compound & space group & case & functional & remark & result & experiment \\
\hline
Ti2IrB2 & P4/mbm & - & DFT-r2SCAN & - & shear modulus μ 195 GPa; Young modulus 468 GPa; Poisson's ratio 0.20; D_calc 9.29 g/cm3; bulk modulus −V(∂P/∂V) 259 GPa; universal elastic anisotropy index 0.14 & - \\
CuMg₂Se₃ & P6₃/mcm, #193 & - & DFT-r2SCAN & - & free-carrier plasma energy without interband screening 3.23 eV; minimum Drude plasma frequency over polarization directions 0.68 eV; lowest volume plasmon energy Ep 1.83 eV; width of the transparency window above the plasmon 0.00 eV; solar-weighted absorptance of an optically thick sample 65 %; visible light transmittance of a 10 nm film 90 % & - \\
Fm-3m BaF₂(111) on a Fm-3m NaCl(100) substrate & - & - & r2SCAN+rVV10 with HSE06 band edges & - & ΔEv (BaF₂ relative to NaCl) -1.69 eV; ΔEc (BaF₂ relative to NaCl) 0.457 eV & - \\
Y₂Nb₂GeSi & P4mm, #99 & - & DFT-r2SCAN & - & plasma frequency 3.43 eV; rms Fermi velocity ⟨v_F²⟩^(1/2) 5.36 ×10⁵ m/s; ρλ 24.0 ×10⁻¹⁶ Ω m²; ħω_p,min 2.24 eV; maximum plasma frequency 3.89 eV; resistivity–mean free path product along the best axis 19.4 ×10⁻¹⁶ Ω m² & - \\
TiTa₆Nb & Amm2, #38 & - & DFT-r2SCAN & - & mean Bader charge on titanium atoms 0.95 e; mean Bader charge on tantalum atoms -0.16 e; mean Bader charge on niobium atoms -0.01 e & - \\
glassy SiC (atomic ratio Si:C = 33:67, mass density 2.208 g cm⁻³) & - & - & r2SCAN+rVV10 & a learned potential made the glass; this method failed its lab check; its conductivities tend to be low & AF thermal conductivity at 600 K 1.15 W m⁻¹ K⁻¹ & - \\
MgPd14Pt & P4/mmm & - & DFT-r2SCAN & - & calculated SOC-corrected band gap 0.00 eV & - \\
ZrVRu2 & P4/mmm & - & optB88-vdW & - & E_form -0.4 eV/atom & - \\
huntite-type terbium iron borate & - & - & r2SCAN+U & 4f levels left out & calculated smallest valence-to-conduction band separation at the same k-point 2.69 eV & - \\
NiBi & Cmcm & - & DFT-r2SCAN & - & closest Ni–Ni contact distance 2.52 Å; nearest-neighbour bond length d(Ni–Bi) 2.81 Å & - \\
FrCuPaSe3 & Cmcm & - & r2SCAN+rVV10 shifted to the HSE06 gap & - & calculated excess of the optical onset over the energy gap 0.05 eV; direct absorption onset at α = 10 μm⁻¹ 3.88 eV; 589 nm absorption coefficient due to k-conserving transitions 0.00 per μm; ideal solar cell efficiency for a 0.5 μm thick absorber with direct absorption only 13.5 % & - \\
TaNbMoSi₆ & P2, #3 & - & DFT-r2SCAN & - & D_calc 7.05 g/cm3; E_compound − E_competing phases 24 meV per atom; cohesive energy 5.79 eV/atom; DOS at the Fermi level 0.28 per eV per atom & - \\
Sm-type thulium & - & - & rev-vdW-DF2 & 4f moments left out & net magnetization 0.0 Bohr magnetons per atom & Tm (phase not stated): saturation moment per atom 7.14 μB (single crystal, 0 K, low-temperature saturation in applied field) \\
Hf₂Cu₂Ga₃ & C2/m, #12 & - & DFT-r2SCAN & - & mean Hf Bader volume 15.4 Å3; mean Cu Bader volume 14.4 Å3; mean Ga Bader volume 16.9 Å3 & - \\
BaZnTe₂O₇ & Ama2, #40 & at 7.5 GPa & DFT-HSE06 & - & mean atomic volume 13 Å³ per atom & BaZnTe2O7 (Ama2) at ambient pressure: volume 14.12 Å³/atom (296 K, diffraction) \\
Y₄RhGa₁₂ & Im-3m, #229 & - & DFT-r2SCAN & - & lightness (L*) 80; a* 3; CIELAB yellow-blue coordinate b* -2; C* value in CIELAB color space 3 & - \\
Sc₂CoAuC & P4/mmm, #123 & - & DFT-r2SCAN & - & D(EF) 0.41 per eV per atom & - \\
ScAl3N4 & Cm & at 300 K & DFT-r2SCAN & - & phonon frequency below which 50% of the heat is carried 143 cm^-1; phonon frequency below which 90% of the heat is carried 337 cm^-1 & - \\
AuAlSn & P4/nmm, #129 & - & DFT-HSE06 & - & calculated energy band gap 0.0 eV & - \\
CuAu & C2/m, #12 & - & DFT-r2SCAN & - & closest Cu–Cu contact distance 2.56 Å; nearest-neighbour bond length d(Cu–Au) 2.68 Å & - \\
CaCuZnSn2 & I-4m2 & 119Sn Mössbauer spectrum & DFT-r2SCAN & - & tin isomer shift referenced to SnO₂ or CaSnO₃ 1.80 mm/s; ΔEQ(Sn) -0.68 mm/s; tin electric field gradient (Vzz) 8.18 ×10²¹ V/m²; η of the EFG at Sn 0.23 & - \\
CaBeAlCN & P3m1, #156 & - & DFT-r2SCAN & - & mean atomic volume 11 Å³ per atom & - \\
calcium pyroborate & P2₁/c, #14 & (10-4)-oriented surface, O termination above 2 O, from the bulk band edges & DFT-HSE06 & - & surface ionization potential 7.0 eV & - \\
P4/nmm BaHBr(001) on a P-3m1 BaMg₂P₂(0001) substrate & - & - & r2SCAN+rVV10 with HSE06 band edges & - & ΔEv (BaHBr relative to BaMg₂P₂) -2.06 eV; ΔEc (BaHBr relative to BaMg₂P₂) 0.26 eV & - \\